CuSiZr (P4/nmm, #129) | DFT (PBEsol) | resistivity at 300 K 12.0 μΩ cm
O5TiU (P2_1, #4) | r2SCAN+rVV10 | volume 13.3 Å³/atom
Hg3Lu4O11Sr2 (R-3m, #166) | DFT (r2SCAN) | magnetic moment 0.00 μB/atom
AlB2-type niobium diboride | r2SCAN+rVV10 | magnetic moment 0.00 μB/atom
Cl2SiY2 (P6_3mc, #186), temperature: 600, bands: hse06, doping: 20 | r2SCAN's bands fitted to HSE06's (with spin-orbit coupling) | band gap of the bands used, in HSE06 with spin-orbit coupling, negative for an overlap 0.35 eV
CuHgISe (Pna2_1, #33) | r2SCAN+rVV10 | volume 27.6 Å³/atom
Cd3Cl2O2 (P2_1/c, #14) | hybrid DFT (HSE06) | calculated least direct gap 2.87 eV
rhombohedral neodymium oxyfluoride | r2SCAN+rVV10 | volume 14.8 Å³/atom [observed: volume = 14.74 Å³/atom (diffraction)]
Pd3ThSe4 (Pm-3n) | DFT (r2SCAN) | magnetic moment 0.00 μB/atom
Al2PbS4 (I-4, #82) | hybrid DFT (HSE06) | calculated band gap 3.15 eV
FeO3Rb2 (Cmcm, #63) | r2SCAN+U | density 4.50 g/cm³ | energy above competing phases 21 meV/atom
Cr2Mn3S6 (P-3m1, #164) | hybrid DFT (HSE06) | band gap by HSE06 1.37 eV